Computed values

Compound & Space group & System & Method & Remark & Result & experiment \\
\hline
double perovskite La₂MgRhO₆ & - & - & PBEsol+U & - & static k value 23.2 & - \\
YBi(PO₄)₂ & I4̄m2 & Bi self-interstitial, in the growth that favours it most & r²SCAN with HSE06 band edges & further charges may be stable & formation energy with the Fermi level at midgap 6.75 eV & - \\
PdSb₇Te₁₆F₄₈ & P1 & - & r²SCAN+rVV10 & - & crystal density 5.06 g/cm3; E_compound − E_competing phases 137 meV/atom; cohesive energy per atom 3.40 eV per atom & - \\
Sr2Ni4InSb3 & P-4m2 & - & DFT (r2SCAN) & - & interband imaginary permittivity ε″ at 3 eV 6.6; interband imaginary permittivity ε″ at 5 eV 6.6 & - \\
CaSn₂F₆ & C2/c & - & DFT (r2SCAN) & - & ΔE_hull 47 meV/atom; cohesive energy per atom 4.52 eV per atom; crystal density 4.57 g/cm3; formation enthalpy with spin-orbit coupling -2.972 eV per atom & - \\
Ba₂Pt₄ZnGa₃ & P4̄m2 & - & DFT (r2SCAN) & - & bare conduction-electron plasma energy Ep 4.73 eV; lowest bare plasma energy over all polarisations 3.31 eV; lowest volume plasmon energy Ep 11.98 eV; −Re(ε)/Im(ε) at a wavelength of 633 nm 0.41; solar absorptance at zero transmittance 38 %; visible light transmission (VLT) through a 10 nm film 35 % & - \\
Pt₃Ga₂Sn & P2₁/m & - & DFT (r2SCAN) & - & real permittivity ε′ at 633 nm -2.9; dielectric loss factor ε″ at 633 nm wavelength 10 & - \\
I-42d SiO2(100) on C2/c LiTa3O8(110) & - & - & r²SCAN+rVV10 & - & shortest interatomic distance across the interface 1.66 Å & - \\
DyMnSb₂ & P4/nmm & - & DFT (PBEsol) & - & formation energy from the elements -0.58 eV per atom & - \\
Nb₈Re & I4/mmm & at 8 GPa & PBEsol+DMFT & - & largest long-lived d-shell local moment in the paramagnetic state 0.097 μB; maximum instantaneous local moment of a d shell 1.730 μB; effective mass enhancement 1.096 & - \\
AcHg2F8 & I422 & - & hybrid DFT (HSE06) & - & computed energy gap 0.00 eV & - \\
CaIr₂Zn₃ & P6/mmm & - & DFT (r2SCAN) & - & optical reflectivity R at 450 nm 43 %; optical reflectivity R at 550 nm 57 %; optical reflectivity R at 633 nm 66 %; optical reflectivity R at 650 nm 67 % & - \\
C₄H₂O₄Pb & P2₁/c & - & r²SCAN+rVV10 & - & average Bader charge of Pb 1.51 e; average Bader charge of H 0.13 e; average Bader charge of C 0.82 e; average Bader charge of O -1.26 e & - \\
Y9Ga5S21 & P63 & - & hybrid DFT (HSE06) & - & computed smallest direct gap 2.40 eV; computed band gap with SOC 2.36 eV & - \\
LuNi₄As₂ & P4₂/mnm & - & DFT (r2SCAN) & - & crystal density 9.81 g/cm3; E_compound − E_competing phases -6 meV/atom; cohesive energy per atom 4.72 eV per atom; density of states at the Fermi energy 0.64 per eV per atom & - \\
Ta₂Ni₃S₈ & Pbam & S self-interstitial & r²SCAN with HSE06 band edges & - & ZPL (h⁺ capture at q = +1) 0.58 eV; E_rel (h⁺ capture at q = +1) 0.21 eV; mean phonon energy ħω for hole capture at q = +1 21 meV; lower limit of the Huang-Rhys parameter for hole capture at q = +1 10.1; classical energy barrier for hole capture by multiphonon emission at charge +1 0.16 eV; luminescence peak if a centre of charge +1 captures a hole radiatively 0.37 eV & - \\
murchisite (Cr₅S₆) & P3̄1c & - & DFT (r2SCAN) & not the ground state & atomic volume 17.1 Å³/atom & volume = 16.21 Å³/atom (diffraction) \\
Sr₃InAlSn₂ & Imm2 & Mössbauer hyperfine parameters of 119Sn & DFT (r2SCAN) & - & site-averaged isomer shift δIS (CaSnO₃ or SnO₂ reference) 1.87 mm/s & - \\
Sr₂Ti₂Sb₂OF₂ & I4/mmm & -1% biaxial strain in the (001) plane & DFT (PBEsol) & - & atomic volume 18.9 Å³/atom & - \\
amorphous Fe56B24Ta20 & - & - & DFT (r2SCAN) & a learned potential made the glass & volumetric mass density 10.2 g/cm3 & - \\
MnGa₄ & Im3̄m & - & r²SCAN+rVV10 & - & atomic volume 17.1 Å³/atom & - \\
In6AsSb5 & Pmmm & - & DFT (r2SCAN) & - & atomic volume 26.5 Å³/atom & - \\
La₄AgN & Pmmn & - & DFT (r2SCAN) & elastically unstable & stiffness coefficient c44 -8.9 GPa; stiffness coefficient c55 14.9 GPa; stiffness coefficient c66 20.8 GPa & - \\
SnSi₂As₄ & P4̄2m & - & DFT (r2SCAN) & - & shortest Si–As bond length 2.41 Å; shortest Sn–As bond length 2.62 Å & - \\